Computed values

Crystal, Space group, Case, Method, Remark, Result, measured
Cs2PuI2Br4, I4/mmm, -, r2SCAN+rVV10, -, electron density-of-states effective mass 8.7 mₑ; 300 K effective density of conduction-band states NC 6.5e+20 cm^-3; gap to the next-higher conduction band in the same spin channel 0.02 eV; density-of-states mass md* for holes 23 mₑ; Nv at 300 K 2.7e+21 cm^-3; E(VB) − E(VB−1) in the spin channel of the valence-band maximum 0.34 eV, -
orthorhombic TiTa₂W, Immm, -, EAM (force field), -, cell volume per atom 17.3 Å³ per atom, -
rhombohedral IrF₃(011̄2) grown on orthorhombic LaRhO₃(110), -, -, r2SCAN+rVV10 with HSE06 band edges, -, valence band lineup (IrF₃ measured from LaRhO₃) 0.0288 eV; conduction band lineup (IrF₃ measured from LaRhO₃) 1.11 eV, -
Y5Sn3, P63/mcm, "(10-11) surface, ending in Y over Sn", DFT-r2SCAN, -, displacement of surface yttrium atoms away from the middle of the slab -0.37 Å, -
rhombohedral ordered ZnSe₀.₂₅S₀.₇₅, R3m, "S vacancy, on the 3a site, fractional coordinates 0, 0, 0.56", DFT-HSE06, further charges may be stable, (2+/0) transition level above the valence band 1.25 eV; (2+/0) transition level below the conduction band 1.47 eV; (0/2-) transition level above the valence band 2.50 eV; (0/2-) transition level below the conduction band 0.22 eV, -
tetragonal TiNbO₄, I4₁md, -, r2SCAN+U, -, K0 206 GPa, -
ZnO, -, defect pair of O-site N and Zn-site Cu, DFT-r2SCAN, -, E_bind for (Cu(Zn)–N(O))⁰ formed from Cu(Zn)⁰ + N(O)⁰ (positive if bound) 0.78 eV; E_bind for (Cu(Zn)–N(O))⁻ formed from Cu(Zn)⁰ + N(O)⁻ (positive if bound) 0.41 eV, -
monoclinic ordered Ag₅Te₂Se₀.₅S₀.₅, C2, P = 1.5 GPa, DFT-r2SCAN, -, cell volume per atom 24.7 Å³ per atom, -
tetragonal ScPaV₂O₈, I4̄, -, DFT-r2SCAN, -, effective mass of electrons 8.90 mₑ, -
monoclinic HfO2, P21/c, interstitial N next to interstitial N, DFT-r2SCAN, -, metastable (5+/4+) transition level above the valence band -0.30 eV; metastable (4+/3+) transition level above the valence band 0.63 eV; metastable (3+/2+) triple donor level above the valence band -0.30 eV; metastable (2+/+) double donor level above the valence band 1.59 eV; metastable (+/0) donor level above the valence band 0.36 eV; metastable (2-/3-) triple acceptor level above the valence band 3.41 eV, -
monoclinic GdTaO₄(001) grown on tetragonal CuBSe₂(101), -, -, r2SCAN+rVV10 with HSE06 band edges, 4f levels left out, valence band lineup (GdTaO₄ measured from CuBSe₂) -3.72 eV; conduction band lineup (GdTaO₄ measured from CuBSe₂) -0.468 eV, -
cubic Ba, Im3̄m, "neutral single vacancy, μ_Ba at the Ba-rich limit", DFT-r2SCAN, -, formation energy of the unrelaxed defect 1.27 eV, -
orthorhombic Li₂PbTeO₆, Pnn2, -, DFT-r2SCAN, -, average Bader charge of Li 0.91 e; average Bader charge of Pb 2.18 e; average Bader charge of Te 3.42 e; average Bader charge of O -1.24 e, -
monoclinic Sn(SO₄)₂, C2/m, -, r2SCAN+rVV10, -, electron density-of-states effective mass 0.84 mₑ; 300 K effective density of conduction-band states NC 1.9e+19 cm^-3; gap to the next-higher conduction band 3.93 eV; effective mass (holes) 11 mₑ; density-of-states mass md* for holes 21 mₑ; Nv at 300 K 2.5e+21 cm^-3, -
monoclinic GaPSe₄, C2/c, -, r2SCAN+rVV10, -, hull distance 36 meV/atom; cohesive energy per atom 3.21 eV per atom; density 4.14 g/cm^3, -
monoclinic KNaZrS₃, C2/c, -, r2SCAN+rVV10, -, effective mass of electrons 1.30 mₑ, -
P63/mmc Ti(0001) on C2/c LiTa3O8(110), -, -, r2SCAN+rVV10, -, shortest interatomic distance across the interface 1.97 Å; interface dipole barrier -0.679 eV, -
monoclinic RuSbO₄, P2/c, -, DFT-HSE06, -, calculated minimum direct energy gap 1.95 eV, -
tetragonal Y₃RuAu₂, P4/mmm, -, DFT-r2SCAN, -, interband part of Im ε(ω) at a photon energy of 3 eV 6.9; interband part of Im ε(ω) at a photon energy of 5 eV 9.0, -
trigonal Al₃NiRu, P3m1, -, rSCAN, -, enthalpy of formation -0.56 eV per atom, -
orthorhombic ZrPdSn, Pnma, -, DFT-r2SCAN, -, net magnetic moment μ 0.00 μB/atom, -
rhombohedral V₃MoO₆, R3, -, DFT-r2SCAN, -, cell volume per atom 10.3 Å³ per atom, -
CsBeScTe3, Cmcm, -, r2SCAN+rVV10, -, distance between the nearest beryllium and tellurium atoms 2.46 Å; distance between the nearest scandium and tellurium atoms 2.91 Å; distance between the nearest cesium and tellurium atoms 3.79 Å, -
monoclinic BeCdSe₂, Cm, -, PBE0, -, calculated VBM–CBM gap 3.14 eV, -
tetragonal Ba₂AgAu₄Ge₃, P4̄m2, -, DFT-r2SCAN, -, cell volume per atom 23.1 Å³ per atom, -
orthorhombic CsCoScSe₃, Cmcm, -, r2SCAN+rVV10, -, one-dimensional r.m.s. amplitude of vibration of cesium atoms at 0 K 0.048 Å; one-dimensional r.m.s. amplitude of vibration of cobalt atoms at 0 K 0.047 Å; one-dimensional r.m.s. amplitude of vibration of scandium atoms at 0 K 0.050 Å; one-dimensional r.m.s. amplitude of vibration of selenium atoms at 0 K 0.044 Å, -
hexagonal Sc₆MnSn₂, P6̄2m, 119Sn Mössbauer parameters, DFT-r2SCAN, -, Sn Mössbauer shift δ (w.r.t. CaSnO₃ or SnO₂) 1.78 mm/s; Mössbauer quadrupole splitting of tin -0.72 mm/s; EFG tensor eigenvalue Vzz for Sn 8.63 ×10²¹ V/m²; Sn quadrupolar asymmetry parameter ηQ 0.00, -
monoclinic Li(O₂)₄, P2/m, -, r2SCAN+rVV10, -, F_vib(50 K) 68 meV/atom; F_vib(100 K) 66 meV/atom; F_vib(200 K) 51 meV/atom; F_vib(298 K) 28 meV/atom; F_vib(600 K) -81 meV/atom; F_vib(1000 K) -278 meV/atom, -
rhombohedral RbICl₂, R3̄m, -, SG4, -, maximum zone-centre phonon frequency ω_max of the modelled cell 265.7 cm^-1, -
tetragonal GdOs₂Al₂B, P4/mmm, -, DFT-r2SCAN, -, average Bader charge of Gd 1.61 e; average Bader charge of Os -1.81 e; average Bader charge of Al 1.20 e; average Bader charge of B -0.39 e, -
tetragonal Nb₃Rh, P4/mmm, -, DFT-r2SCAN, -, cell volume per atom 16.9 Å³ per atom, Nb3Rh (Pm-3n): volume = 16.73 Å³/atom (diffraction)
hexagonal BaHfSi₃O₉, P6̄c2, Si vacancy, r2SCAN with HSE06 band edges, -, number of unpaired electrons in the +2 charge state 0.00; number of unpaired electrons in the +1 charge state 1; number of unpaired electrons in the -1 charge state 1; number of unpaired electrons in the -2 charge state 0.00; number of unpaired electrons in the -3 charge state 1; number of unpaired electrons in the -4 charge state 0.00, -